DFT results

r2SCAN gives Ni3 Sc1 Zn2 (space group P6/mmm) an E_hull of 83 meV/atom, an atomization energy per atom of 3.79 eV per atom, a DOS(EF) of 0.58 per eV per atom, a bare Sommerfeld coefficient of 8.22 mJ/(mol K²) and a theoretical density of 7.16 g cm⁻³. r2SCAN predicts that La1 Nb6 Sn6 (space group Immm) has an E_hull of 0.0 meV/atom, an atomization energy per atom of 5.13 eV per atom, a DOS(EF) of 0.31 per eV per atom, a bare Sommerfeld coefficient of 9.5 mJ/(mol K²), a theoretical density of 8.28 g cm⁻³ and a formation energy per atom including spin-orbit coupling of -0.356 eV per atom. r2SCAN predicts that CuAu4Al3 (space group I4/mmm) has an E_hull of 68 meV/atom, an atomization energy per atom of 3.82 eV per atom, a DOS(EF) of 0.22 per eV per atom, a bare Sommerfeld coefficient of 4.08 mJ/(mol K²), a theoretical density of 12.44 g cm⁻³ and a formation energy per atom including spin-orbit coupling of -0.292 eV per atom. r2SCAN+rVV10 predicts that Cu1 Ta1 Te3 (space group Pnma) has an E_hull of 14 meV/atom, an atomization energy per atom of 4.32 eV per atom, a DOS(EF) of 0.13 per eV per atom, a bare Sommerfeld coefficient of 1.55 mJ/(mol K²), a theoretical density of 7.95 g cm⁻³ and a formation energy per atom including spin-orbit coupling of -0.319 eV per atom. PBEsol+DMFT predicts that a (110)-oriented surface of Al2 Ni1 Ti1 (space group P4/mmm) (4.0 Å thick layer) has a linear specific heat coefficient γ of 19.508 mJ/(mol K²). r2SCAN gives Ba1 Ge3 Pt5 (space group Cmcm) an E_hull of 0.0 meV/atom, an atomization energy per atom of 5.36 eV per atom, a DOS(EF) of 0.38 per eV per atom, a bare Sommerfeld coefficient of 8.01 mJ/(mol K²), a theoretical density of 13.01 g cm⁻³ and a formation energy per atom including spin-orbit coupling of -0.652 eV per atom. r2SCAN predicts that L-Mg₂NF has a mean atomic volume Vat (T = 300 K) of 11.11 Å³/atom, a ρ(300 K) of 3.05 g cm⁻³, a bulk modulus without zero-point or thermal effects of 106 GPa, a modulus of hydrostatic compression at a temperature of 0 K of 103 GPa, a modulus of hydrostatic compression at a temperature of 300 K of 102 GPa and a heat capacity Cp at 300 K of 78.8 J/(mol K). As measured, it has a volume of 11.00 Å³/atom (diffraction) and a density of 3.07 g/cm³ (tetragonal, X-ray density, powder X-ray diffraction). r2SCAN gives Cu2 O7 V2 (space group Fdd2) a heat capacity at constant volume (50 K) of 43 J/(mol K), a heat capacity at constant volume (100 K) of 95 J/(mol K), a heat capacity at constant volume (200 K) of 165 J/(mol K), a heat capacity at constant volume (298 K) of 202 J/(mol K), a heat capacity at constant volume (600 K) of 250 J/(mol K) and a heat capacity at constant volume (1000 K) of 264 J/(mol K). r2SCAN gives Ta8Ni (space group I4/mmm) an E_hull of 69 meV/atom, an atomization energy per atom of 7.61 eV per atom, a DOS(EF) of 0.79 per eV per atom, a bare Sommerfeld coefficient of 16.74 mJ/(mol K²), a theoretical density of 16.14 g cm⁻³ and a formation energy per atom including spin-orbit coupling of -0.023 eV per atom. r2SCAN gives In1 Ir1 Mg2 (space group I-4m2) an E_hull of 63 meV/atom, an atomization energy per atom of 3.55 eV per atom, a DOS(EF) of 0.34 per eV per atom, a bare Sommerfeld coefficient of 3.16 mJ/(mol K²), a theoretical density of 8.51 g cm⁻³ and a formation energy per atom including spin-orbit coupling of -0.306 eV per atom. PBEsol+DMFT gives C1 Ti1 W1 (space group P-3m1) a linear specific heat coefficient γ of 4.911 mJ/(mol K²). r2SCAN predicts that Au3 Lu1 (space group Pmmn) has an E_hull of 0.0 meV/atom, an atomization energy per atom of 4.39 eV per atom, a DOS(EF) of 0.33 per eV per atom, a bare Sommerfeld coefficient of 3.08 mJ/(mol K²), a theoretical density of 16.71 g cm⁻³ and a formation energy per atom including spin-orbit coupling of -0.746 eV per atom. r2SCAN+rVV10 gives amorphous HfAlOxNy (Hf:Al = 79:21, O:N = 93:7) (remark: a learned potential made the glass) a vibrational entropy at 300 K of 2.31 k_B per atom and a vibrational zero-point energy of 71.7 meV/atom. PBEsol+DMFT gives Co3 Mo4 Nb2 Ru3 (space group Pmm2) (1/1 SL) a linear specific heat coefficient γ of 40.10 mJ/(mol K²). PBEsol+DMFT gives a (010)-oriented film of B4 Mn1 (thickness ~11 Å, Ga replacing the outermost B atoms) a linear specific heat coefficient γ of 6.735 mJ/(mol K²). r2SCAN predicts that B3 Co1 Cr3 (space group Cmcm) has an E_hull of 53 meV/atom, an atomization energy per atom of 5.13 eV per atom, a DOS(EF) of 0.50 per eV per atom, a bare Sommerfeld coefficient of 8.26 mJ/(mol K²) and a theoretical density of 6.76 g cm⁻³.